Formula & Symmetry & Case & Method & Remark & Static dielectric constant & experimental value \\
\hline
Al$_{3}$As$_{2}$P & Cmc2$_{1}$ & - & PBE & - & 11 & - \\
Mg$_{2}$CdZnS$_{4}$ & I$\bar{4}$2m & -2.4% biaxial strain parallel to (001) & PBE & - & 8 & - \\
LuCuNI & P3m1 & - & PBEsol & doubtful & 21 & - \\
wurtzite ZnO & P63mc & - & PBE & doubtful & 11 & static permittivity = 9 (wurtzite) \\
anti-CdCl2-type Cs2O & R-3m & - & PBEsol & - & 12 & - \\
IrBr3 & C2/m & - & r²SCAN+rVV10 & - & 6 & - \\
Ba$_{4}$OI$_{3}$Cl$_{3}$ & P6$_{3}$mc & - & r²SCAN+rVV10 & - & 8 & - \\
SrZrO$_{3}$ & P4mm & - & PBEsol & - & 75 & SrZrO3 (Pnma): static permittivity = 38 (ceramic, 293 K) \\
double perovskite Ca$_{3}$WO$_{6}$ & - & - & HSE06 & - & 26 & static permittivity = 15.3 (polycrystal, microwave dielectric measurement) \\
BaSe$_{3}$ & P$\bar{4}$2$_{1}$m & - & r²SCAN+rVV10 & - & 13 & - \\
NaGaCl$_{4}$ & I$\bar{4}$2m & - & r²SCAN+rVV10 & - & 8 & - \\
MgIn$_{2}$Se$_{4}$ & Imma & - & r²SCAN+rVV10 & - & 15 & - \\
AlN & - & -2.4% biaxial strain parallel to (10$\bar{1}$0) & PBE & - & 9 & unstrained AlN (wurtzite, P63mc): static permittivity = 8.8 \\
BiTaO$_{4}$ & Pnna & - & r²SCAN & - & 58 & BiTaO4 (phase not stated): static permittivity = 43.5 (ceramic, microwave frequency) \\
tetragonal PbTiO$_{3}$ & P4mm & -1.5% biaxial strain parallel to (001) & PBEsol & - & 44 & unstrained PbTiO3 (tetragonal perovskite, P4mm): static permittivity = 200 (298 K) \\
ScInN$_{2}$ & P4/mmm & - & PBEsol & doubtful & 61 & - \\
SnSi$_{4}$C$_{5}$ & I$\bar{4}$m2 & - & PBEsol & doubtful & 11 & - \\
Sn$_{3}$SiO$_{8}$ & Immm & - & PBEsol & - & 15 & - \\
CdGeO$_{3}$ & R$\bar{3}$c & - & PBEsol & doubtful & 50 & - \\
smithsonite (ZnCO3) & R-3c & - & HSE06 & - & 10 & static permittivity = 9.58 (powder, coaxial line at 900 MHz) \\
RbBe$_{2}$BO$_{3}$F$_{2}$ & R32 & - & PBE & - & 5 & - \\
BiSbS$_{2}$I$_{2}$ & Pmn2$_{1}$ & - & r²SCAN+rVV10 & - & 72 & - \\
NaLi$_{5}$Sb$_{2}$ & P3m1 & - & PBEsol & - & 13 & - \\
MgZnGe$_{2}$O$_{6}$ & R3 & - & PBE & - & 14 & - \\